DFT results

copper manganese oxide (Cu₂Mn₃O₈) (space group C2/m, no. 12) by HSE06 => mean atomic volume 10 Å³ per atom; vs lab value: volume 10.04 Å³/atom (diffraction)